## Ta<sub>3</sub>NbFe<sub>4</sub>Co<sub>4</sub>Ga<sub>4</sub> (P-43m, No. 215), external pressure of 4 GPa
DFT-PBEsol results
calculated bandgap: 0.00 eV

## CdBeSe2 (I-42d), holes
HSE06 + spin-orbit coupling results
Seebeck coefficient at 900 K and a carrier concentration of 1e+18 cm⁻³: 678 μV/K
Seebeck coefficient at 900 K and a carrier concentration of 1e+19 cm⁻³: 480 μV/K
Seebeck coefficient at 900 K and a carrier concentration of 1e+20 cm⁻³: 288 μV/K
Seebeck coefficient at 900 K and a carrier concentration of 1e+21 cm⁻³: 128 μV/K

## HfPtGe<sub>2</sub> (P4/nmm, No. 129), in the HfCoGe<sub>2</sub> lattice
DFT (r2SCAN) results
lowest ω<sub>opt</sub>(Γ) (< 0 if imaginary): 76.38 cm⁻¹

## Pb<sub>3</sub>HgTe<sub>4</sub> (Pm, No. 6)
HSE03 results
calculated E<sub>g</sub>^dir: 1.223 eV

## trigonal BaSi2 (P-3m1), +5.4% shear strain between [0001] and [1-100]
hybrid DFT (HSE06) results
remark: without LO-TO splitting
maximum zone-center phonon frequency (no LO-TO splitting): 422 cm⁻¹
expt.: BaSi2 (orthorhombic, Pnma): highest zone-centre phonon = 486 cm⁻¹ (film, Raman microscopy)

## Pt<sub>2</sub>AgCu<sub>4</sub> (R3m, No. 160)
EAM (force field) results
remark: without LO-TO splitting
maximum zone-center phonon frequency (no LO-TO splitting): 255 cm⁻¹

## Ba2YInSe5 (Cmc21), at 300 K
r2SCAN+rVV10 results
median group velocity v<sub>g</sub> of the heat carriers in the most thermally resistive direction: 1.2 km/s
median lifetime of the phonons responsible for heat conduction along the hardest heat-flow direction: 19 ps

## ScZr<sub>2</sub>Rh<sub>4</sub>Zn (R-3m, No. 166), -3% (11-20) biaxial strain
DFT (r2SCAN) results
lattice constant c: 21.52 Å
volumetric mass density: 9.217 g cm⁻³
avg. NN distance r<sub>NN</sub>: 2.650 Å
shortest Zn–neighbor distance in the first coordination shell: 2.688 Å
d<sub>max</sub> from Zn to its first coordination shell: 3.150 Å
lattice strain Δd/d<sub>0</sub> of the (11-20) planes: 3.372 %

## Pd2NiSb4 (R-3m)
DFT-PBEsol results
lowest ω<sub>opt</sub>(Γ) (< 0 if imaginary): 48.44 cm⁻¹

## melt-quenched amorphous Si<sub>31.4</sub>Ca<sub>8.3</sub>O<sub>38.6</sub>N<sub>21.7</sub>
r2SCAN+rVV10 results
remark: a learned potential made the glass
high-frequency dielectric constant ε<sub>∞</sub>: 2.99
zero-frequency dielectric constant: 7.87

## Y3Sc (Pmm2)
DFT (r2SCAN) results
interband part of Im ε(ω) at a photon energy of 0.5 eV: 25
interband part of Im ε(ω) at a photon energy of 0.75 eV: 29
interband part of Im ε(ω) at a photon energy of 1 eV: 28
interband part of Im ε(ω) at a photon energy of 1.25 eV: 24
interband part of Im ε(ω) at a photon energy of 1.5 eV: 21
interband part of Im ε(ω) at a photon energy of 2 eV: 19

## Ba<sub>2</sub>AgZn<sub>6</sub>Ga (C2/m, No. 12)
DFT (r2SCAN) results
average QTAIM atomic volume of Ba: 29.4 Å^3
average QTAIM atomic volume of Ag: 27.2 Å^3
average QTAIM atomic volume of Zn: 19.8 Å^3
average QTAIM atomic volume of Ga: 25.4 Å^3

## Ti<sub>3</sub>Ru<sub>4</sub>Ta (Pmmm, No. 47)
DFT-PBEsol results
lowest ω<sub>opt</sub>(Γ) (< 0 if imaginary): 102.6 cm⁻¹
e-ph coupling constant: 0.248
electronic mean free path ℓ at room temperature: 19.21 nm

## TaNbVRh (P4mm, No. 99)
DFT (r2SCAN) results
E<sub>f</sub>: -0.30 eV/atom

## SrAl<sub>2</sub>S<sub>4</sub> (I422, No. 97), in the BaAl<sub>2</sub>S<sub>4</sub> lattice
DFT (r2SCAN) results
lowest ω<sub>opt</sub>(Γ) (< 0 if imaginary): 50.95 cm⁻¹

## ScMn<sub>4</sub>Ga<sub>8</sub> (I4/mmm, No. 139)
DFT (r2SCAN) results
remark: the magnetic order is undecided
magnetic moment: 0.78 μB per atom

## Au<sub>2</sub>In<sub>2</sub>Bi (Cmc2<sub>1</sub>, No. 36)
DFT (r2SCAN) results
L* value: 90
CIE a*: 0.00
CIELAB b* (+ yellow, − blue): 1
metric chroma C*<sub>ab</sub>: 1

## zinc-blende BeSe
a model fitted to full electron-phonon transport (PBEsol, on bands fitted to HSE06's, with spin-orbit coupling) results
p-type PF_max (averaged over directions, model fitted to full electron-phonon matrix elements): 24 μW/(cm K²)

## HfSe (I41md)
PET-OMat-S (machine-learned potential) results
V/N: 19.5 Å^3/atom

## AlIn<sub>2</sub>GaSe<sub>2</sub>S<sub>2</sub> (Cm, No. 8)
r2SCAN+D3(BJ) results
m<sub>h</sub>* (harmonic average over directions): 0.379 m0

## Hf<sub>3</sub>MoN<sub>4</sub> (Pmm2, No. 25)
DFT-PBEsol results
remark: without LO-TO splitting
maximum zone-center phonon frequency (no LO-TO splitting): 661 cm⁻¹

## Cu3Al2GaS6 (C2/m)
PET-OMAD-S (machine-learned potential) results
shear sound speed (polycrystalline): 2.303 km/s
Debye temperature (elastic): 293.0 K

## Sn2TeSe6 (C2/m), (40-1) surface, ending in Se over Sn, from the bulk band edges
hybrid DFT (HSE06) results
E<sub>vac</sub> − E<sub>VBM</sub>: 5.72 eV

## tetragonal MgSiAs<sub>2</sub> (110) on top of rhombohedral RbPrSe<sub>2</sub> (10-11)
r2SCAN+rVV10 results
work of interfacial separation: 0.57 J/m²
shortest interatomic distance across the interface: 2.34 Å
interface dipole potential step ΔV: 1.82 eV

## hcp Tm
vdW-DF3-opt2 results
elastic stiffness coefficient c<sub>33</sub>: 97.1 GPa
elastic stiffness coefficient c<sub>44</sub>: 30.9 GPa
elastic stiffness coefficient c<sub>66</sub>: 31.7 GPa
expt.: C33 = 81.5 GPa (ultrasonic velocities at room temperature), C44 = 28.2 GPa (ultrasonic velocities at room temperature)

## V<sub>2</sub>FeW (P4/mmm, No. 123)
hybrid DFT (HSE06) results
calculated bandgap: 0.00 eV

## ZnWO4 (F-43m), (110) surface
DFT (r2SCAN) results
surface energy σ: 0.36 J/m²

## MgSnSi<sub>2</sub>O<sub>6</sub> (R3, No. 146), isolated sheet, thickness 1 layer
rev-vdW-DF2 results
energy of cleavage: 0.19 J/m²

## YP5 (P21/m), holes
HSE06 + spin-orbit coupling results
Seebeck coefficient at 600 K and a carrier concentration of 1e+18 cm⁻³: 553 μV/K
Seebeck coefficient at 600 K and a carrier concentration of 1e+19 cm⁻³: 364 μV/K
Seebeck coefficient at 600 K and a carrier concentration of 1e+20 cm⁻³: 188 μV/K
Seebeck coefficient at 600 K and a carrier concentration of 1e+21 cm⁻³: 88 μV/K

## NbC (P-6m2, No. 187), under uniaxial strain of -0.8% in the [0001] direction
DFT-PBEsol results
V/N: 11.3 Å^3/atom
expt.: unstrained NbC (Fm-3m): volume = 11.16 Å³/atom (diffraction)

## Pd<sub>2</sub>V<sub>8</sub>O<sub>15</sub> (C2/c, No. 15)
DFT (r2SCAN) results
calculated bandgap: 0.00 eV

## Y6Sb2AsSe3 (C2/m)
r2SCAN+rVV10 results
absolute value of the nuclear quadrupole coupling constant of arsenic: 13.4 MHz
frequency of the uppermost As NQR line: 7.35 MHz